Computed values

r²SCAN gives tetragonal ZrTi2InC (#123) an elastic constant (C11) of 288 GPa, an elastic constant (C12) of 96.9 GPa, an elastic constant (C13) of 61.1 GPa, an elastic constant (C33) of 299 GPa, an elastic constant (C44) of 61.8 GPa and an elastic constant (C66) of 107 GPa.

r2SCAN+rVV10 predicts that monoclinic IrBi2 (#12) has an elastic constant (C11) of 59.3 GPa, an elastic constant (C12) of 43.3 GPa, an elastic constant (C13) of 27.0 GPa, an elastic constant (C22) of 98.6 GPa, an elastic constant (C23) of 50.5 GPa and an elastic constant (C33) of 115 GPa.

r²SCAN gives V5GaSn2 (I4/mcm) a mean Bader charge (V) of 0.64 e, a mean Bader charge (Ga) of -0.92 e and a mean Bader charge (Sn) of -1.13 e.

r2SCAN+rVV10 predicts that Tl3Tm2SbS6 (C2/m) has a hole mass (at 6° from the normal to the ab plane) of 0.34 m_e and a hole mass (across that direction) of 0.67 m_e.

r2SCAN+rVV10 gives monoclinic InGa2Sb3 (#9) a volume of 30.4 Å³ per atom.

r2SCAN+rVV10 gives monolayer BiOBr in contact with VS2 a unrelaxed work of separation of 0.252 J/m², a spacing of 3.241 Å and a work function of the contact of 5.671 eV.

r²SCAN gives tetragonal FeCuAl2 (#123) a net moment of 0.00 μB per atom.

r2SCAN+rVV10 predicts that monoclinic Rb2CeU2S6 (#12) has an energy above hull of 22 meV/atom, a cohesive energy of 5.22 eV/atom, a density of 4.76 g/cm³ and a formation energy with spin-orbit coupling of -1.897 eV/atom.

In the lab, NbRhSn (F-43m) shows a volume of 19.21 Å³/atom (diffraction). PET-MAD-S 1.6 (machine-learned potential) predicts that NbRhSn half-Heusler has a volume of 19.5 Å³ per atom.

PET-MAD-S 1.6 (machine-learned potential) gives rhombohedral Rb3YBr6 (#148) a lowest optical phonon at the zone centre (negative if imaginary) of 33.02 cm⁻¹.

r²SCAN predicts that orthorhombic Y2AuAs (#63) has an elastic constant (C11) of 137 GPa, an elastic constant (C12) of 38.1 GPa, an elastic constant (C13) of 77.0 GPa, an elastic constant (C22) of 138 GPa, an elastic constant (C23) of 56.2 GPa and an elastic constant (C33) of 140 GPa.

PBEsol predicts that SnBiF5 (C2/c) has a mean electron mass of 0.52 electron masses.

r2SCAN+U predicts that the (01-12) face of rhombohedral Cs2KVF6 (#166) (top layer F, then 2 Cs, from the bulk band edges) has a surface electron affinity of 1.92 eV.

r2SCAN+rVV10 gives C28H24HgN2O2S2 (P-1) an electron density of states mass of 9.5 m_e, an effective density of conduction states at 300 K of 7.4e+20 per cm³, a distance to the next conduction band of 0.30 eV, a hole mass of 11 m_e, a hole density of states mass of 9.5 m_e and an effective density of valence states at 300 K of 7.4e+20 per cm³.

r²SCAN gives amorphous Hf58Cu42 (remark: a learned potential made the glass) a Kubo-Greenwood resistivity at 300 K of 187 μΩ cm.

r²SCAN gives Ti3Ru (Immm) a volume of 15.7 Å³ per atom.

r²SCAN predicts that monoclinic Ag2Au6Sn (#12) has a field gradient Vzz (Ag) of -1.75 ×10²¹ V/m², a field gradient's asymmetry (Ag) of 0.84, a field gradient Vzz (Sn) of 4.61 ×10²¹ V/m² and a field gradient's asymmetry (Sn) of 0.99.

r2SCAN+rVV10 with HSE06 band edges gives monolayer ZrSe3 in contact with 1T-TaSe2 (remark: this method failed a lab check: a barrier's change between two contacts, against spectra) an electron barrier of 0.582 eV and a hole barrier of 0.642 eV.

r²SCAN gives tetragonal Zr2FeIr2CuAl2 (#115) an energy of formation of -0.69 eV per atom.

r²SCAN gives hexagonal TaRu3 (#194) an elastic constant (C11) of 392 GPa, an elastic constant (C12) of 262 GPa, an elastic constant (C13) of 216 GPa, an elastic constant (C33) of 500 GPa and an elastic constant (C44) of 110 GPa.

r²SCAN gives NbMn8Fe3 (P3m1) (remark: doubtful: it relaxed to a cell whose proportions differ from the given one's by over 8%) a volume of 13.7 Å³ per atom.

r2SCAN+U gives tetragonal CaCu2O4 (#88) a shear modulus of 59 GPa and a Young's modulus of 153 GPa.

r2SCAN shifted to the HSE06 gap predicts that triclinic cadmium arsenate (Cd3(AsO4)2) (#2) has a refractive index at 589 nm (at 60° from c) of 1.86, a refractive index at 589 nm (at 32° from c) of 1.90 and a refractive index at 589 nm (at 19° from a) of 1.92.

r2SCAN + SOC gives CaCuScTe2Se (Cmcm) (remark: The undoped crystal's own electrons and holes change the coefficient by 10 μV/K or more up to 10¹⁸ per cm³ at 600 K and up to 10¹⁹ at 900 K, and the second set's often at heavier doping and lower temperature too. Those values hang on the gap, and on giving electrons and holes the same relaxation time. r2SCAN usually makes a gap too narrow. HSE06 gives these bands a gap of 0.84 eV) a undoped conductivity over relaxation time (300 K) of 0.00030 ×10¹⁸ per Ω m s, a undoped conductivity over relaxation time (600 K) of 0.052 ×10¹⁸ per Ω m s and a undoped conductivity over relaxation time (900 K) of 0.39 ×10¹⁸ per Ω m s.